With r²SCAN, we obtain for Sm₂MnGa₆ (Fm3̄m, No. 225) an average vibrational frequency of the samarium atoms of 108 cm^-1, an average vibrational frequency of the manganese atoms of 202 cm^-1 and an average vibrational frequency of the gallium atoms of 151 cm^-1.
With r2SCAN+rVV10, we obtain for LaMg₂(111) (Fd3̄m)/LaSeF(101̄2) (P6₃/mmc) a shortest distance across the interface of 2.11 angstrom and an interface dipole potential step ΔV of 0.53 eV.
With r2SCAN+U+rVV10, we obtain for CoCl2·H2O (Pna21) an absolute value of the nuclear quadrupole coupling constant of oxygen of 9.82 MHz and a highest zero-field quadrupole resonance frequency of the O nuclei of 2.79 MHz.
Calculations on YRu₄As₁₂ (Im3̄, No. 204) with r²SCAN yield a R(450 nm) of 48 %, a R(550 nm) of 46 %, a R(633 nm) of 47 % and a R(650 nm) of 47 %.
With r2SCAN with HSE06 band edges, we obtain for a vacancy on the Sc sublattice (V_Sc) in cubic Sc₂O₃ (Ia3̄, No. 206) (Wyckoff site 8a, x = 0, y = 0, z = 0) a N_unpaired (q = -2) of 1 and a N_unpaired (q = -3) of 0.00.
Calculations on layered LiCoO₂ (R3̄m, No. 166) with vdW-DF3-opt2 yield a heat of formation of -1.68 eV/atom. When LiCoO2 (R-3m) is measured, the formation enthalpy is -679.6 kJ/mol (powder, 300 K).
With HSE06, we obtain for interstitial Ca (Caᵢ) in amorphous SiO₂ (remark: this method failed its lab check; a learned potential made the glass; HSE06 spreads holes too much in silica) a σ[ε(+2/+1)] over sites, level referenced to the VBM of 0.16 eV, a σ[ε(+1/0)] over sites, level referenced to the VBM of 0.55 eV and a σ[ε(+2/0)] over sites, level referenced to the VBM of 0.31 eV.
With r2SCAN+rVV10, we obtain for Ba₂Sr₂BiSbO (I4mm, No. 107) an electron occupation of the 5s subshell per antimony atom of 1.8, a barycentre of the filled part of the Sb 5s band referenced to the valence band edge Ev of -8.02 eV, an electron occupation of the 5p subshell per antimony atom of 4.9, a barycentre of the filled part of the Sb 5p band referenced to the valence band edge Ev of -1.17 eV, an electron occupation of the 2p subshell per oxygen atom of 5.4 and a barycentre of the filled part of the O 2p band referenced to the valence band edge Ev of -3.00 eV.
With r2SCAN shifted to the HSE06 gap + spin-orbit coupling, we obtain for LiBiSnTe₃ (P3m1, No. 156) a long-wavelength refractive index of 5.62, an optical permittivity ε_opt of 31.6, a real refractive index (589 nm) of 4.60, an optical birefringence (λ → ∞) of 0.741, an optical anisotropy Δn (589 nm) of 0.656 and a direct absorption edge (α = 1 μm⁻¹) of 0.32 eV.
Calculations on Rb₃Ca₂PaSe₆ (C2/m, No. 12) with r2SCAN+rVV10 shifted to the HSE06 gap yield a long-wavelength refractive index of 2.16, an optical permittivity ε_opt of 4.68, a real refractive index (589 nm) of 2.29, an optical birefringence (λ → ∞) of 0.065, an optical anisotropy Δn (589 nm) of 0.091 and a reciprocal dispersive power of 11.
Calculations on ZrNb₄S₈ (P6₃/mmc, No. 194) with r²SCAN yield a cell volume per atom of 19.3 Å³ per atom.
With r²SCAN, we obtain for Ca₂Rh₂In₃Sn (Cm, No. 8) an elastic modulus c11 of 93.4 GPa, an elastic modulus c12 of 47.6 GPa, an elastic modulus c13 of 50.3 GPa, an elastic modulus c22 of 122 GPa, an elastic modulus c23 of 75.2 GPa and an elastic modulus c33 of 104 GPa.
With PBEsol, we obtain for a Hg dopant on a Zn site (Hg_Zn) (site 1 of 3) in ordered Mg₀.₁₂₅Cd₀.₁₂₅Zn₀.₇₅S (P4̄2m, No. 111) (1 out of 12) a substitution energy E_sub of 1.27 eV.
With HSE06, we obtain for NiTcCl₆ (P3̄1m, No. 162) a maximum absolute local magnetic moment on Tc (atomic-sphere integration) of 2.12 Bohr magnetons and a maximum absolute local magnetic moment on Ni (atomic-sphere integration) of 1.66 Bohr magnetons.
With r2SCAN+rVV10 shifted to the HSE06 gap, we obtain for BaAg₂SnTeSe₃ (P1, No. 1) a calculated E_onset − Eg of 0.88 eV, a direct absorption edge (α = 10 μm⁻¹) of 2.46 eV, a linear absorption coefficient (direct transitions, 589 nm) of 3.1 per μm and an ideal solar cell efficiency for a 0.5 μm thick absorber with direct absorption only of 15.2 %.
With r²SCAN, we obtain for interstitial Ne (Neᵢ) in MnP-type PdGe (Pnma, No. 62) (remark: with the framework broken) a single-atom neon binding energy in the host of -4.32 eV.